DFT results

| Formula | Symmetry | Functional | Remark | Result | experiment |
|---|---|---|---|---|---|
| KNiIrCl6 | P312 | HSE06 | - | max. abs. magnetic moment per Ni atom (within atomic spheres) 1.69 Bohr magnetons | - |
| Ca5C4S | Cm | r2SCAN | - | C–C nearest-neighbor distance 1.27 angstrom; shortest Ca–C bond length 2.46 angstrom; shortest Ca–S bond length 2.75 angstrom | - |
| Hf2In | P63/mmc | r2SCAN | - | Vzz at the In nucleus 1.98 ×10²¹ V/m²; EFG asymmetry parameter η at the In site 0.00; size of the In NMR quadrupolar coupling CQ 37.0 MHz; highest NQR transition frequency for In 6.16 MHz | - |
| Bi2ZnSnO6 | P2_1/c, No. 14 | HSE06 | - | calculated lowest direct bandgap 4.13 eV; calculated Eg (with SOC) 3.52 eV; calculated minimum direct band gap with spin-orbit coupling 3.62 eV | - |
| Mg7NiIn8F40(1-11) surface | P-1, No. 2 | r2SCAN | - | surface energy per unit area 0.72 J/m2 | - |
| Cu2PS4 | I-42m, No. 121 | r2SCAN | - | shear modulus μ 17 GPa; Young's modulus 47 GPa | - |
| Ti2Au2C | R-3m, No. 166 | MS-PBEl | doubtful: it includes the strain energy of another functional's geometry | formation energy per atom -0.60 eV/atom | - |
| rock-salt cadmium monoxide | - | RPA@r2SCAN | - | formation energy per atom -1.24 eV/atom | formation enthalpy -1.33 eV/atom (rock salt, 298.15 K, dissolution calorimetry in 37% HCl) |